RbAuC2 in P4/mmm
functional: r²SCAN
mean net atomic charge of Rb from Bader analysis: 0.85 e
mean net atomic charge of Au from Bader analysis: 0.12 e
mean net atomic charge of C from Bader analysis: -0.49 e

PdTl₂Br₃Cl in Amm2, no. 38
functional: r2SCAN+rVV10
E_above_hull: 11 meV per atom
cohesive energy Ec: 2.92 eV atom⁻¹
crystallographic density Dx: 5.81 g cm⁻³
spin-orbit-corrected formation energy per atom: -0.738 eV atom⁻¹

PbSbNO₂ in P4/mmm, no. 123
functional: CHGNet 0.3.0 (machine-learned potential)
G_VRH: 59.89 GPa
Young's modulus E in the Hill approximation: 160.1 GPa
elastic modulus C11: 259.3 GPa
elastic modulus C12: 103.2 GPa
elastic modulus C13: 115.1 GPa
elastic modulus C33: 282.7 GPa

L12 Ni₃Fe
functional: r²SCAN
mean atomic volume: 10.8 Å3/atom
observed: volume = 11.14 Å³/atom (diffraction)